Calculated properties

Formula & Symmetry & System & Functional & Remark & Result & measured \\
\hline
KNaRhF$_6$ & P312 & - & r²SCAN shifted to the HSE06 gap & - & index of refraction at 589 nm for light polarized perpendicular to the c-axis 1.55; refractive index n in the crystallographic c direction at λ = 589 nm 1.51 & - \\
Ga$_2$SiS & I$\bar{4}$2d & silicon-on-gallium antisite defect & r²SCAN with HSE06 band edges & - & E(+/−) - E$_{VBM}$ 1.59 eV; E$_{CBM}$ - E(+/−) 0.52 eV & - \\
P$_4$O$_7$Se & P2$_1$/c & - & G0W0@r²SCAN (with r²SCAN's spin-orbit coupling added) & - & calculated direct QP gap (G₀W₀+SOC) 6.60 eV; calculated minimum direct gap minus fundamental gap from G0W0 with spin-orbit coupling 0.06 eV & - \\
RhPd$_2$ & Immm & - & r2SCAN & - & R(450 nm) 70 %; R(550 nm) 72 %; R(633 nm) 75 %; R(650 nm) 75 % & - \\
Sr(SH)I(201) slab & Pnma & - & r²SCAN+rVV10 & - & surface formation energy 0.38 J m⁻² & - \\
Ca$_2$AlNbO$_6$ & Fm$\bar{3}$m & - & r2SCAN & - & Poisson's ratio ν$_H$ in the Hill approximation 0.249; longitudinal sound velocity v$_l$ (polycrystalline) 8.905 km s⁻¹; polycrystalline shear wave velocity 5.146 km s⁻¹; Θ$_D$ (elastic) 758.5 K & - \\
Y$_3$Mg$_3$Pt$_2$Au & P$\bar{6}$2m & - & r2SCAN & - & wavelength of the reflectance dip 720 nm; dip reflectivity R$_{dip}$ 49 % & - \\
Co$_2$FeAl & P4/mmm & - & r2SCAN & - & free-carrier plasma frequency 5.30 eV; rms Fermi velocity ⟨v_F²⟩^(1/2) 7.51 ×10⁵ m/s; ρλ 13.6 ×10⁻¹⁶ Ω m²; smallest intraband plasma frequency 5.22 eV; highest plasma frequency ω$_p$ in any direction 5.45 eV; electrical resistivity times electron mean free path (ρ·λ) for transport along the best axis 13.4 ×10⁻¹⁶ Ω m² & - \\
Sr4As2ClBr & Cmmm & P2/m order with 62% unlike pairs & HSEsol & doubtful: it includes the strain energy of another functional's geometry & energy per atom referenced to the P2/m-ordered phase with 46% unlike pairs 64.28 meV/atom & - \\
Hg2CdSe3 & Imm2 & - & r2SCAN & - & formation energy from the elements -0.42 eV/atom & - \\
CdZnSe$_2$ & Cm & selenium-on-zinc antisite defect, site at 0.75 0 0.24, multiplicity 2, Wyckoff letter a & r²SCAN+rVV10 with HSE06 band edges & further charges may be stable & ZPL energy for electron capture by the +1 charge state 1.32 eV; lattice reorganization energy λ (e⁻ capture, initial q = +1) 0.46 eV; average phonon energy for electron capture in charge state +1 20 meV; HR factor S, lower limit (e⁻ capture, charge state +1) 22.8; classical nonradiative multiphonon (NMP) barrier for electron capture in charge state +1 0.40 eV; peak photon energy emitted if electron capture by the +1 charge state is radiative 0.86 eV & - \\
ScAlN$_2$ & Pmc2$_1$ & nitrogen-on-aluminum antisite defect & r²SCAN with HSE06 band edges & - & full width at half maximum of the emission band at 300 K for hole capture at charge -1 0.68 eV & - \\
VNiSi & Pnma & double counting: fixed, bands: r2scan, kelvin: 600 & r²SCAN+DMFT at 600 K with a fixed double counting & - & magnetic-ion contribution to the states at the poorer edge of the DMFT gap (0 if there is no gap or a wide band sets it) 0.00 % & - \\
LaAuSi & P63/mmc & - & r2SCAN & - & R(450 nm) 38 %; R(550 nm) 37 %; R(633 nm) 40 %; R(650 nm) 40 % & - \\
hafnium silicon telluride (HfSiTe) & P4/nmm & - & r²SCAN, from the optical spectrum & - & intraband plasma frequency 3.37 eV & - \\
BaGa$_2$Sn$_6$ & P4/mmm & - & r2SCAN & - & formation energy from the elements -0.09 eV/atom & - \\
KCuS & Pnma & valence-band holes & r²SCAN with spin–orbit coupling & - & maximum power factor divided by relaxation time at 300 K 34 ×10¹⁰ W/(m K² s); maximum power factor divided by relaxation time at 600 K 44 ×10¹⁰ W/(m K² s); maximum power factor divided by relaxation time at 900 K 50 ×10¹⁰ W/(m K² s) & - \\
Zn$_4$O$_2$NF & Cmcm & - & r2SCAN & - & formation energy from the elements -1.29 eV/atom & - \\
C$_{24}$H$_{20}$Mn$_3$N$_{10}$O$_{10}$ & P$\bar{1}$ & - & r²SCAN with spin–orbit coupling & - & spin part of the magnetisation 0.09 T & - \\
amorphous Si53C30H10N7 at 2.502 g/cm³ & - & - & r²SCAN+rVV10 & a learned potential made the glass; this method failed its lab check; its conductivities tend to be low & thermal conductivity at 600 K from Allen-Feldman theory 1.11 W/m-K & - \\
La$_2$Si$_2$O$_7$(001)/PrAlO$_3$(10$\bar{1}$1) & - & - & r²SCAN+rVV10 & - & shortest interfacial contact distance 1.87 Å & - \\
La2AlGe2 & C2/m & - & r2SCAN & - & colour parameter L* 74; a* coordinate in CIELAB color space 1; b* 1; C* value in CIELAB color space 1 & - \\
tantalum(V) oxide (Ta$_2$O$_5$) & Cmmm & - & vdW-DF-cx & - & mean atomic volume 13.9 Å³/atom & Ta2O5 (Pmmm): volume 12.73 Å³/atom (diffraction) \\
Ni5GeSb & P4/mmm & - & r2SCAN & - & number of electrons in occupied 5s states per Sb atom 1.6; E$_F$-referenced center of mass of the occupied Sb 5s partial DOS -11.18 eV; number of electrons in occupied 5p states per Sb atom 3.6; E$_F$-referenced center of mass of the occupied Sb 5p partial DOS -5.37 eV & - \\